First-principles data

Crystal  Space group  experiment  Method  K_0 [GPa]
Mn3CoRu2As3  Amm2, orthorhombic  -  r2SCAN  152
HgAl2S4  Fd-3m, cubic  -  r2SCAN  88
C11H15NO2  P2_1, monoclinic  -  r2SCAN+rVV10  14
Ba3Ge2O7  I4/mmm, tetragonal  -  r2SCAN  121
Cu5Zn2Al  I4/mmm, tetragonal  -  r2SCAN  143
Bi2NiMnO6  P21/c  -  r2SCAN+U  143
anatase TiO2  I41/amd  bulk modulus = 178 GPa (powder, high-pressure X-ray diffraction)  r2SCAN  197
A15 Ti3Ir  Pm-3n, cubic  -  PBEsol  179
La2PtAgGe4  Amm2  -  r2SCAN  92
TaNb2Ge2  P4/mbm, tetragonal  -  PET-OMAD-S (machine-learned potential)  178
LiLa4CoO8  Cmmm  -  r2SCAN+U  145
MgZn2O3  Imm2, orthorhombic  -  r2SCAN  141
MgAu4Zn2Al  R-3m, rhombohedral  -  r2SCAN  119
Ce3InC  Pm-3m  -  r2SCAN  57
defect pyrochlore KTaO3  -  KTaO3 (cubic perovskite, Pm-3m): bulk modulus = 235 GPa (adiabatic)  r2SCAN  137
CdCu4In  F-43m  -  PET-OMat-S (machine-learned potential)  101
La3SiO2N3  Fmm2  -  r2SCAN  143
SnS2O6F2  P2_1/c, monoclinic  -  r2SCAN+rVV10  20
CuPt-ordered GaAlAs2  R3m, rhombohedral  -  r2SCAN+rVV10  76
K5AuBi2  R-3m, rhombohedral  -  MACE-MPA-0 (machine-learned potential)  15
Heusler Co2NbGa  -  -  r2SCAN  206
MgZrS3  P2_1/m, monoclinic  -  r2SCAN  52
CuMnS2  I-42d, tetragonal  -  r2SCAN  74
La5Si2Bi  I4/mcm, tetragonal  -  r2SCAN  50